Formula  Symmetry  Case  Functional  Remark  Result  lab value
corundum-type V2O3  R-3c  -  rVV10  -  ΔH_f -2.47 eV/atom  formation enthalpy -1219 kJ/mol (298 K, Kubaschewski thermochemical tables)
BaZnO2 (10-10) with a HgCdTe2 (100) [zincblende (110)] overlayer  -  -  r²SCAN+rVV10  -  work of separation 0.850 J/m^2; closest atomic contact across the interface 2.16 Å; interfacial dipole 0.448 eV  -
trigonal Zr6O  P-31m  -  r²SCAN  metallic, and in good metals electrons carry most of the heat  electronic thermal conductivity from the Wiedemann–Franz law at 300 K 14 W/mK; Pugh ratio (K/G) 2.14; longitudinal sound velocity 5.37 km s⁻¹; S-wave velocity V_S 2.88 km s⁻¹; mean sound velocity v_m 3.22 km s⁻¹; Debye temperature θ_D 350 K; theoretical minimum κ_L 0.83 W/mK  -
hexagonal NdNiP  P63/mmc  -  r²SCAN  -  plasma energy ħω_p along a 3.5 eV; c-axis plasma frequency 2.1 eV  -
monoclinic Ca4YScTe6  C2/m  -  PBEsol  -  density of states N(E) averaged over approximately E_F ± 0.4 eV 0.418 states/eV per atom; VRH shear modulus G 29.22 GPa; E_VRH 73.03 GPa; isotropic Poisson ratio (VRH) 0.250; longitudinal wave velocity of the polycrystalline aggregate 4.165 km s⁻¹; transverse elastic wave velocity in the polycrystal 2.405 km s⁻¹  -
orthorhombic FeAsP  Pmn21  -  r²SCAN  signs depend on the cell's orientation  SHG tensor component d32 39.7 pm/V; SHG tensor component d31 34.7 pm/V; SHG tensor component d33 28.1 pm/V  -
orthorhombic Ca6Pd2Sn  Immm  -  r²SCAN  -  theoretical band gap with SOC 0.00 eV  -
rhombohedral BaGe(BO3)2  R-3  for T = 300 K  r²SCAN  -  force from third-order IFCs as % of that from second-order IFCs at classical thermal displacements 13; percent of heat-carrying phonon scattering due to four-phonon processes 11; coherence contribution to lattice thermal conductivity in percent 4  -
triclinic Y4In4O11  P1  -  r²SCAN+rVV10  -  bulk modulus B_0 145 GPa  -
Hg0.125Cd0.875S/Cd0.75Mg0.25S on Hg0.125Cd0.875S(001)  -  -  HSE06+SOC  -  CBO (Cd0.75Mg0.25S − Hg0.125Cd0.875S) 0.481 eV; VBO (Hg0.125Cd0.875S − Cd0.75Mg0.25S) 0.222 eV; theoretical E_g(Hg0.125Cd0.875S) 1.848 eV; theoretical E_g(Cd0.75Mg0.25S) 2.552 eV  -
rhombohedral Zn2SiO4  R-3  conduction-band electrons  r²SCAN+SOC  -  maximum S²σ/τ at 300 K 2.6 ×10¹⁰ W/(m K² s); maximum S²σ/τ at 600 K 7.2 ×10¹⁰ W/(m K² s); maximum S²σ/τ at 900 K 13 ×10¹⁰ W/(m K² s)  -
MnPdPtGa  I-4m2  -  r²SCAN  -  average Bader charge of Mn 0.97 e; average Bader charge of Pd -0.51 e; average Bader charge of Pt -1.09 e; average Bader charge of Ga 0.63 e  -
rhombohedral AgAl4  R-3m  -  PET-OMat-S (machine-learned potential)  -  wavenumber of the lowest-lying optical phonon at the Brillouin zone centre (negative if imaginary) 68.92 cm^-1  -
MnP3  Pnma  -  r²SCAN  -  closest P–P contact distance 2.22 Å; nearest-neighbour Mn–P distance 2.24 Å  -
cubic MgO  Fm-3m  As_i migration, rock-salt, triply positive  HSE06  -  E_mig for 3D diffusion 1.90 eV  -
Hf/diamond (100)  -  -  r²SCAN with HSE06 band edges  this method failed its lab check  Schottky barrier to the conduction band 3.55 eV; Schottky barrier to the valence band 1.74 eV  -
orthorhombic Y3Au2In9  Immm  -  r²SCAN  -  average QTAIM atomic volume of Y 18.5 Å3; average QTAIM atomic volume of Au 25.7 Å3; average QTAIM atomic volume of In 25.6 Å3  -
tetragonal NaPdZn  P4/nmm  -  r²SCAN  -  density ρ 5.04 g/cm3; energy relative to competing phases 29 meV per atom; atomisation energy per atom 2.58 eV/atom; density of states at the Fermi energy 0.29 per eV per atom  -
orthorhombic Ca2BiF  Cmcm  -  G0W0@HSE06  -  lowest direct HSE06+G0W0 bandgap 1.51 eV; G0W0 offset of the lowest direct gap above the band gap (HSE06 starting point) 0.00 eV  -
Mn2Co2Al7  C2/m  -  r²SCAN  -  ΔH_f -0.30 eV/atom  -
copper interstitial at the interface between CoSi2(001) and Si(001), sevenfold structure  -  1.69×10¹⁴ cm⁻²  r²SCAN  another sort of site lies lower; the contact is strongly strained; a lone dopant may differ; an idealized interface; this method failed its lab check  energy of the interstitial configuration in the interior of silicon, measured from the primary interface site 1.83 eV; E_rel of the interface interstitial vs. the main interface site 0.00 eV; energy on the Co site in the first atomic layer of CoSi2 relative to the main interface site -0.40 eV; site energy when replacing cobalt in the interior of CoSi2, with the main interface site taken as zero 0.05 eV; relative energy of an interstitial in the bulk of CoSi2 (main interface site as zero) 1.28 eV  -
Mn3Pt4Ni  Cmmm  -  PBEsol  -  ΔH_f -0.33 eV/atom  -
rhombohedral COS  R3m  -  r²SCAN and r²SCAN+rVV10  -  wavenumber of the highest-lying longitudinal polar phonon 2135 cm^-1  -
monoclinic Sr2Rh2Si  C2/c  -  r²SCAN  -  interband contribution to ε_2 at 3 eV 8.8; interband contribution to ε_2 at 5 eV 4.6  -
trigonal RbK2TbV2O8  P-3m1  -  HSE06  4f levels left out  theoretical direct gap E_g^dir 5.10 eV  -
β-WB  Cmcm  +1.6% uniaxial strain along [010]  HISS+SOC  -  density of states N(E) averaged over approximately E_F ± 0.2 eV 0.329 states/eV per atom; mean Fermi velocity ⟨v_F⟩ 7.659 10⁵ m/s; strain-induced change in total energy 3.079 meV per atom; uniaxial stress σ (positive in tension) 6.096 GPa  -
Be4Te3O  P-43m  -  MACE-MPA-0 (machine-learned potential)  -  wavenumber of the lowest-lying optical phonon at the Brillouin zone centre (negative if imaginary) 95.45 cm^-1  -
TiO2  -  vacancy-mediated F diffusion on the O sublattice, rutile, triply positive  r²SCAN  The guest and the vacancy have formal charges of one sign, so they may repel, and be kept together only by the definition; this method missed its lab check  barrier to long-range migration in 3D 1.29 eV  -
hexagonal MgZr5Sb3  P63/mcm  recoil-free γ-ray resonance absorption by antimony-121  r²SCAN  -  Sb isomer shift δ (vs. InSb) 2.07 mm/s; quadrupolar coupling constant at the Sb nucleus 1.45 mm/s; EFG tensor eigenvalue V_zz for Sb -3.31 ×10²¹ V/m²; (V_xx − V_yy)/V_zz at the Sb site 0.47  -
m-HfO2  -  pair made of a Sn dopant on a Hf site and a Nb dopant on a Hf site  r²SCAN  -  lowest total energy found for defects 4.54 Å apart minus that of the nearest pair in the +1 charge state 0.09 eV  -
BaZnSi3O8  P-1  -  r²SCAN shifted to the HSE06 gap  -  direct-transition absorption onset at α = 1 × 10⁴ cm⁻¹ 6.33 eV; theoretical E_onset − E_g 0.30 eV; direct-transition absorption onset at α = 10 × 10⁴ cm⁻¹ 7.84 eV; absorption coefficient at 589 nm from direct transitions 0.00 per μm; ideal solar cell efficiency for a 0.5 μm thick absorber with direct absorption only 0.0 %  -
orthorhombic Hf5ZrGa2N2  Amm2  same cell size and shape as ZrV5Ga2N2  r²SCAN  -  wavenumber of the lowest-lying optical phonon at the Brillouin zone centre (negative if imaginary) 100.1 cm^-1  -